Crystal & Symmetry & Case & Theory & Cell volume per atom [A^3/atom] & experiment \\
\hline
CoPt2 & No. 71 & - & DFT (PBEsol) & 13.7 & - \\
Zr2Ti2GeSi & P4mm & +1% biaxial strain in the (001) plane & HISS & 17.9 & - \\
Ge5C & No. 164 & - & PET-OMAD-S (machine-learned potential) & 18.9 & - \\
CaSnSe2 & No. 123 & - & r2SCAN+rVV10 & 26.4 & - \\
Ca3Ag9Ga2 & Immm & - & r2SCAN meta-GGA & 21.0 & - \\
Cs2CuNbTe4 & No. 70 & - & r2SCAN meta-GGA & 40.6 & - \\
MnCu14Ge & P4/mmm & - & r2SCAN meta-GGA & 11.9 & - \\
ZrPt & No. 63 & - & PBE+D3 & 18.7 & ZrPt (Pm-3m): volume = 18.13 Å³/atom (diffraction) \\